Calculated properties

Calculations on tetragonal Ba2Ca3Bi2O2 in P-4m2, tetragonal with DFT-HSE06 yield a volume of 28.6 Å³ per atom.
Calculations on tetragonal CaMgSi2P4 in I-4, tetragonal with DFT-r2SCAN yield a volume of 21.2 Å³ per atom.
Calculations on monoclinic K14Fe4O13 in P21/c, monoclinic with r²SCAN+U yield a volume of 18.6 Å³ per atom. As measured, it has a volume of 18.75 Å³/atom (diffraction).
Calculations on monoclinic Co5Ni3Al18 in Cm, monoclinic with DFT-r2SCAN yield a volume of 13.6 Å³ per atom.
With MACE-MPA-0 (machine-learned potential), we obtain for PbCd4S3Te2 in I4/mmm a volume of 25.9 Å³ per atom.
With DFT-r2SCAN, we obtain for trigonal Rb2IrAgH6 in P-3m1, trigonal a volume of 16.5 Å³ per atom.
Calculations on orthorhombic Fe3Al2Si4 in Cmcm, orthorhombic with DFT-r2SCAN yield a volume of 12.2 Å³ per atom. Measurements on it find a volume of 12.81 Å³/atom (293 K, diffraction).
Calculations on KAuO in I4/mmm with DFT-r2SCAN yield a volume of 21.7 Å³ per atom.
With DFT-r2SCAN, we obtain for trigonal VWC in P3m1, trigonal a volume of 11.6 Å³ per atom.
With DFT-r2SCAN, we obtain for orthorhombic Zr2Au3Al4 in Cmce, orthorhombic a volume of 17.6 Å³ per atom.
With DFT-r2SCAN, we obtain for NbO-type molybdenum mononitride a volume of 11.4 Å³ per atom. As measured, MoN (P63mc) has a volume of 10.01 Å³/atom (diffraction).
With DFT-r2SCAN, we obtain for rhombohedral Sc4RuCu2Zn in R-3m, rhombohedral a volume of 17.2 Å³ per atom.
Calculations on orthorhombic CoNiAl2 in Pmma, orthorhombic with PET-OMat-S (machine-learned potential) yield a volume of 11.8 Å³ per atom.
With MACE-MPA-0 (machine-learned potential), we obtain for orthorhombic BaCu2O3 in Cmmm, orthorhombic a volume of 15.5 Å³ per atom.
Calculations on orthorhombic Mg(N3)2·6H2O in Fmmm, orthorhombic with r²SCAN+rVV10 yield a volume of 9.3 Å³ per atom.
With r²SCAN+rVV10, we obtain for rhombohedral Sn2SeBr2 in R-3m, rhombohedral a volume of 31.0 Å³ per atom.
With DFT-PBEsol, we obtain for GaAl3P3Sb in R3m a volume of 22.3 Å³ per atom.
With DFT-r2SCAN, we obtain for orthorhombic HfAgZn14 in Amm2, orthorhombic a volume of 15.2 Å³ per atom.
With SevenNet-0 (machine-learned potential), we obtain for Sc3BiAs4O16 in P2 a volume of 11.7 Å³ per atom.
Calculations on NiAs-type titanium(II) selenide in P63/mmc, hexagonal (-2% biaxial strain in the (11-20) plane) with r²SCAN+rVV10 yield a volume of 16.7 Å³ per atom. As measured, unstrained TiSe (P63/mmc) has a volume of 17.06 Å³/atom (diffraction).
With DFT-r2SCAN, we obtain for tetragonal Fe4Pt in I4/m, tetragonal a volume of 12.6 Å³ per atom.
With r²SCAN+rVV10, we obtain for trigonal SrAu2Te2 in P-3m1, trigonal a volume of 29.4 Å³ per atom.
With DFT-r2SCAN, we obtain for cubic Pa3PuO8 in Pm-3m, cubic a volume of 13.5 Å³ per atom.
Calculations on NpSn3 in Pm-3m with SevenNet-l3i5 (machine-learned potential) yield a volume of 25.3 Å³ per atom. When it is measured, the volume is 24.77 Å³/atom (diffraction).